DFT results

Compound & Symmetry & Case & Theory & Remark & Electronic heat capacity coefficient [mJ/(mol K²)] & experiment \\
\hline
antiperovskite PtCr3N & - & - & PBEsol+DMFT & not the ground state & 35.890 & - \\
Ni4Co2La3 & C2/m, no. 12 & (010) slab, 4.0 Å thick & PBEsol+DMFT & - & 116.10 & - \\
CdRh2Ba & R-3m, no. 166 & - & PBEsol+DMFT & - & 5.456 & - \\
TiGe2 & P21/m, no. 11 & - & PBEsol+DMFT & doubtful: the k-mesh, or the interpolation on it, may be too coarse & 2.376 & - \\
NbTi & Pm-3m, no. 221 & - & PBEsol+DMFT & - & 10.742 & Ti0.5Nb0.5 (alloy, Im-3m): Sommerfeld coefficient = 10.66 mJ/(mol K²) (normal state, low-temperature specific heat) \\
MoGeC2 & P3m1, no. 156 & - & PBEsol+DMFT & - & 4.048 & - \\
Sc3NiGa3Ge2 & P-62m & - & PBEsol+DMFT & - & 11.547 & - \\
L21 AlCo2Nb & - & -1.5% uniaxial deformation along [001] & PBEsol+DMFT & - & 25.356 & - \\
Hf5TiN5 & C2/m & (100) surface, 4.7 Å film & PBEsol+DMFT & - & 15.93 & - \\
NiPt2Si2 & P3m1, no. 156 & - & PBEsol+DMFT & - & 8.050 & - \\
V5Se4 & I4/m, no. 87 & (110) slab, 6.5 Å thick & PBEsol+DMFT & - & 65.475 & - \\
AlB2-type CrB2 & P6/mmm, no. 191 & - & PBEsol+DMFT & - & 13.155 & Sommerfeld coefficient = 12.99 mJ/(mol K²) (at a low temperature, from the heat capacity, on a single crystal) \\
AuNiIn & F-43m & - & PBEsol+DMFT & - & 8.529 & - \\
PtNb & Pmma, no. 51 & - & PBEsol+DMFT & - & 3.994 & - \\
ε-FeSi-type NiSi & - & biaxially strained by -3% in the (001) plane & PBEsol+DMFT & - & 1.202 & unstrained NiSi (Pnma): Sommerfeld coefficient = 1.73 mJ/(mol K²) \\
RuTiBaO6 & P-31m, no. 162 & at p = 4.5 GPa & PBEsol+DMFT & - & 16.110 & - \\